Calculated properties

We ran r2SCAN with independent particles and HSE06's gap, at long wavelengths on orthorhombic B₃AsP₂ (No. 36) (gap: HSE06, wavelength: 589, thickness: 500) and found that its independent-particle refractive index in the long-wavelength limit is 2.91 and its IPA birefringence Δn(0) in the static limit is 0.066. We ran HISS on orthorhombic ordered Ge₀.₅Si₂.₅C (No. 25) (uniaxial [100] strain of +3.6%, laterally clamped) and found that its energy relative to the unstrained structure is 16.81 meV/atom and its applied uniaxial stress (σ > 0 for tension) is 9.885 GPa. We ran DFT (r2SCAN) on tetragonal Pd₇Nb (No. 139) and found that its EFG V_zz (Nb) is -1.20 ×10²¹ V/m², its quadrupole asymmetry parameter for niobium is 0.00, its magnitude of C_Q(Nb) is 9.26 MHz and its highest zero-field quadrupole resonance frequency of the Nb nuclei is 1.54 MHz. When rhombohedral Sr₆YGaB₆O₁₈ (No. 148) is calculated with hybrid DFT (HSE06), the calculated energy band gap is 6.5 eV. We ran DFT (r2SCAN) on NaAuC2 (P-6m2) and found that its average ε_∞ is 3.939, its long-wavelength refractive index n_∞ averaged over polarisation directions is 1.985 and its refractive index difference n_e − n_o is 0.876. We ran DFT (r2SCAN) on PdSbO4 (Cmmm) and found that its mean-field transition temperature T_MF is 258 K, its Weiss temperature is 156 K, its total magnon bandwidth W_mag is 317 meV and its maximum spin-wave velocity is 43 km/s. When holes in Hf2N2S (P-3m1) is calculated with HSE06 with spin–orbit coupling, the Seebeck coefficient at 900 K and a carrier concentration of 1e+18 cm⁻³ is 550 μV K⁻¹, the Seebeck coefficient at 900 K and a carrier concentration of 1e+19 cm⁻³ is 354 μV K⁻¹, the Seebeck coefficient at 900 K and a carrier concentration of 1e+20 cm⁻³ is 176 μV K⁻¹ and the Seebeck coefficient at 900 K and a carrier concentration of 1e+21 cm⁻³ is 72 μV K⁻¹. When rhombohedral CrYO₃ (No. 167) is calculated with r2SCAN+U, the maximum sphere-projected spin moment is 2.36 μB, the mean spin-splitting energy over the uppermost 1 eV of the occupied bands is 0.032 eV, the mean spin-splitting energy over the first 1 eV of the unoccupied bands is 0.017 eV and the ΔE (lowest non-altermagnetic order minus lowest altermagnetic order) is 13 meV per magnetic atom. As measured, CrYO3 (orthorhombic perovskite, Pnma) has an ordered moment of 2.45 μB (for Cr, 12 K, neutron powder diffraction). When monoclinic NiNTe (No. 14) is calculated with r2SCAN+rVV10, the average Ni Bader charge is 0.05 e, the average N Bader charge is -0.03 e and the average Te Bader charge is -0.01 e. When triclinic C₆H₁₅AgF₆N₃P (No. 2) is calculated with r2SCAN+rVV10, the m_h* (∥ a) is 0.92 mₑ. When GdCo2In (Pmma) is calculated with DFT (r2SCAN), the magnetic moment per atom is 0.0 μB/atom. We ran Meep, on r2SCAN on fcc Al and found that its dense-line contrast of the mask is 93.9 % and its mask ΔBF between two pitches is 19.3 nm. When monoclinic SnNa₅P₃ (No. 14) is calculated with DFT (r2SCAN), the electron effective mass in a direction tilted 3 degrees from the perpendicular to the ab plane is 0.68 mₑ, the m_e* along b is 0.73 mₑ and the electron effective mass in a direction tilted 3 degrees from the a axis is 1.5 mₑ. When hexagonal BaLiP (No. 194) is calculated with r2SCAN+rVV10, the mass per unit volume is 3.82 g/cc, the energy above the lowest-energy combination of other phases is -41 meV/atom and the E_coh is 3.58 eV/atom. We ran DFT (r2SCAN) on the XPS O 1s signal of cubic Ti₄ON₃ (No. 221) (reference: IrO2, in space group 136) and found that its Fermi-level-referenced binding energy (BE) is 532.37 eV, its core-level ΔE_b is 2.37 eV, its core-level binding energy shift due to initial-state effects is 1.80 eV and its final-state contribution to the CLS is 0.56 eV. We ran the study of a defect in HSE06 (with r2SCAN's lattice and size correction) on oxygen-site fluorine in orthorhombic Ga₂CaO₄ (No. 33) and found that its HSE06 donor charge transition level below the conduction band minimum is 0.77 eV, its defect acceptor charge transition level (CTL) relative to E_V from the HSE06 hybrid functional is 4.16 eV and its min(E_T − E_V, E_C − E_T) for the deepest defect level in HSE06 is 0.77 eV. We ran DFT (r2SCAN) on orthorhombic La₃Sr₃Si₄ (No. 38) and found that its average Sr Bader charge is 1.16 e, its average La Bader charge is 1.11 e and its average Si Bader charge is -1.63 e. We ran HSE06 with spin–orbit coupling on electrons in InGeTaO6 (P-31c) and found that its Seebeck coefficient at 600 K and a carrier concentration of 1e+18 cm⁻³ is -478 μV K⁻¹, its Seebeck coefficient at 600 K and a carrier concentration of 1e+19 cm⁻³ is -284 μV K⁻¹, its Seebeck coefficient at 600 K and a carrier concentration of 1e+20 cm⁻³ is -132 μV K⁻¹ and its Seebeck coefficient at 600 K and a carrier concentration of 1e+21 cm⁻³ is -89 μV K⁻¹. When rhombohedral Mg₂SbN (No. 166) is calculated with DFT (LDA) (remark: without LO-TO splitting), the top zone-centre optical mode is 497 cm⁻¹. We ran DFT (r2SCAN) on rhombohedral Li₆TeO₆ (No. 148) and found that its electron Fröhlich parameter α_e is 2.69, its stabilisation energy of the electron polaron is 208 meV, its electron polaron effective mass is 1.0 mₑ, its hole Fröhlich parameter α_h is 9.57 and its averaged LO-phonon energy E_LO is 74 meV. We ran DD-RSH-CAM on a selenium-on-gallium antisite defect in orthorhombic Ga₅P₃Se₃ (No. 25) (2h position, fractional coordinates 0.5, 0.16, 0.5) (remark: further charges may be stable) and found that its donor level (1+/0) above E_v is 0.29 eV, its donor ionization energy (1+/0) is 1.51 eV, its acceptor ionization energy (0/1-) is 0.47 eV, its acceptor level (0/1-) below E_c is 1.33 eV, its transition level (1-/3-) above E_v is 1.73 eV and its transition level (1-/3-) below E_c is 0.07 eV. When monoclinic CoYF₅ (No. 15) is calculated with SOGGA11, the max. atomic spin moment m_s is 2.719 μB. When the cubic ordered Hf₀.₂₅Ti₀.₇₅C (210) surface (No. 221) (outermost layer Ti₂C₂, subsurface HfTiC₂) is calculated with DFT (r2SCAN), the work function is 4.1 eV. We ran r2SCAN+rVV10 on monoclinic AlCsP₂Se₂S₅ (No. 5) and found that its splitting of the top two valence bands is 0.08 eV.